First-principles data

CaZn2P2 (P-3m1) was studied in GGA-PBEsol, where its directionally averaged hole effective mass (harmonic mean) equals 0.216 m₀. Within GGA-PBEsol, ilmenite-type magnesium metastannate (R-3) is found to have a Voigt–Reuss–Hill shear modulus of 78.68 GPa, a modulus of elasticity (Hill average) of 201.4 GPa, an elastic tensor component C11 of 288.9 GPa, an elastic tensor component C12 of 124.2 GPa and an elastic tensor component C13 of 83.63 GPa. Within rev-vdW-DF2, a sheet of Sn2SSe (Pmc2_1) (layer count 3) is found to have a cleaving energy of 0.48 J/m^2. Cs4CrS4 (I-43m) was studied in GGA-PBE, where its crystallographic density Dx equals 1.99 g/cm³, its energy relative to competing phases equals 53 meV atom⁻¹ and its cohesive energy equals 3.09 eV per atom. Within r2SCAN+U fit to orders, K2MgNiF6 (P4/mmm) is found to have a magnon band width W_mag (fit to spin configurations) of 49 meV, a Weiss temperature θ from a fit to spin-configuration energies of -198 K, a spin-wave velocity vsw from exchange constants fitted to different magnetic orders of 21.0 km s⁻¹ and a T_N^MF (total-energy mapping) of 190 K. Cs2PbClF3 (I4mm) was studied in r2SCAN+rVV10, where its cell volume per atom equals 27.5 Å^3/atom. Within r²SCAN, RbIO3 (R3m) is found to have a calculated smallest direct gap of 3.23 eV. As measured, RbIO3 (R3m) has a band gap of 4.0 eV (powder). B2 IrAl (Pm-3m) was studied in r²SCAN, where its minimum over directions of the r2SCAN phonon-limited resistivity ρ at room temperature equals 3.28 μΩ·cm, its r2SCAN electrical resistivity anisotropy ratio (max/min) equals 1, its electrical resistivity due to phonon scattering at 77 K, calculated with Ziman's formula and the r2SCAN functional equals 0.48 μΩ·cm, its temperature coefficient of the phonon-limited resistivity at room temperature equals 0.38 % per K, its electron transport lifetime τtr at room temperature (Drude model, r2SCAN) equals 78.6 fs and its intraband plasma energy at the r2SCAN level equals 4.36 eV. V2(PO4)3 (C2) was studied in r2SCAN+U, where its crystallographic density Dx equals 2.97 g/cm³ and its energy relative to competing phases equals 29 meV atom⁻¹. Within r²SCAN, HfCuGeP (P4/nmm) is found to have a crystallographic density Dx of 9.33 g/cm³, an energy relative to competing phases of 58 meV atom⁻¹, a cohesive energy of 5.04 eV per atom and a total DOS at the Fermi energy of 0.11 per eV per atom. BiSbI2 (C2/m) was studied in r2SCAN+rVV10, where its cell volume per atom equals 39.3 Å^3/atom. Within GGA-PBE, Sc2Si (Fm-3m) is found to have a crystallographic density Dx of 2.97 g/cm³, an energy relative to competing phases of 172 meV atom⁻¹, a cohesive energy of 4.78 eV per atom and a total DOS at the Fermi energy of 0.90 per eV per atom. Within r2SCAN, for the best-conducting or the mean polarisation, Li2ZnGe3 (P3m1) (remark: above a zero of ε1 at 0.65 eV that is too damped to count) is found to have an Epl of the lowest plasmon mode (best-conducting or average polarization) of 15.26 eV. beta-cobalt aluminide was studied in GGA-PBEsol, where its ν (Hill average) equals 0.246, its polycrystalline longitudinal sound velocity equals 7.459 km s⁻¹, its transverse acoustic velocity vT in polycrystalline form equals 4.330 km s⁻¹ and its ΘD (elastic) equals 638.5 K. In experiments on it, the Debye temperature is 630 K (calorimetric, adiabatic low-temperature calorimetry). MgTa3C4 (Pm-3m) was studied in anisotropic Eliashberg theory in PBEsol, where its critical temperature within the anisotropic Migdal–Eliashberg formalism equals 4.9 K. Within r²SCAN, BaHfSeS2 (Pnma) is found to have a smallest principal value of the conduction-band effective mass tensor of 0.23 m₀, an electron effective mass in the heaviest direction of 0.51 m₀, a conduction-band density of states effective mass of 0.40 m₀, an energy separation to the next conduction band at the CBM of 0.12 eV, a smallest splitting between the lowest and next conduction bands near the conduction band minimum of 0.09 eV and an abs(Ec↑ − Ec↓) of 0.00 eV. zirconium trisulfide (ZrS3) (P2_1/m) was studied in HSE06+D3, where its calculated smallest direct gap equals 2.01 eV, its crystallographic density Dx equals 3.93 g/cm³ and its energy relative to competing phases equals -126 meV atom⁻¹. Experimentally, it has a smallest direct gap of 2.57 eV (ZrSe3 type, single crystal, E perpendicular to b, optical absorption) and a density of 3.66 g/cm³ (monoclinic, 298 K). Within GGA-PBEsol, CuAu-ordered Ga2PAs (P-4m2) (-2% biaxial strain in the (001) plane) is found to have a strain component in the direction normal to (001) of 1.735 %. Within PET-OMat-S+D3(BJ) (machine-learned potential), Ca2PI (R-3m) ((11-20) plane strained biaxially by -2.4%) is found to have a mean κ_lat (T = 300 K) of 3.956 W m⁻¹ K⁻¹, a lattice thermal conductivity perpendicular to the c axis at room temperature of 4.443 W m⁻¹ K⁻¹, a lattice thermal conductivity κL along c at room temperature of 2.981 W m⁻¹ K⁻¹ and an isotopically pure lattice thermal conductivity κ_pure at room temperature, averaged over x, y and z of 3.974 W m⁻¹ K⁻¹. GdCo4B4 (P42/n) was studied in a learned potential, quasi-harmonic to first order, on a structure that the potential relaxed and DFT didn't, where its αL (directional avg., 300 K, ML potential) equals 7.1 ×10⁻⁶ K⁻¹, its mean αL (ML potential, 300–1000 K) equals 8.5 ×10⁻⁶ K⁻¹, its mean Grüneisen constant at room temperature using a machine-learned force field equals 1.43, its thermal pressure coefficient αK_T at room temperature (MLIP) equals 4.40 MPa/K, its linear thermal expansion coefficient along the a axis at room temperature from a machine-learning potential equals 7.7 ×10⁻⁶ K⁻¹ and its MLIP-predicted axial thermal expansion coefficient αb at room temperature equals 7.7 ×10⁻⁶ K⁻¹. Mg3ZnO4 (P4/mmm) ((001) plane strained biaxially by -2.4%) was studied in GGA-PBEsol, where its transverse acoustic velocity vT in polycrystalline form equals 5.096 km s⁻¹ and its ΘD (elastic) equals 803.2 K. Within PET-OMAD-S (machine-learned potential), Rb4ICl3 (Pm-3m) is found to have a transverse acoustic velocity vT in polycrystalline form of 1.555 km s⁻¹ and a ΘD (elastic) of 151.8 K. V2BS (P6_3/mmc) was studied in GGA-PBE, where its crystallographic density Dx equals 5.18 g/cm³, its energy relative to competing phases equals 170 meV atom⁻¹, its cohesive energy equals 5.77 eV per atom and its total DOS at the Fermi energy equals 0.52 per eV per atom. Within GW (G0W0 from PBE), LiBaAs (P-6m2) (under an applied pressure of 1 GPa) is found to have a calculated bandgap energy of 1.12 eV.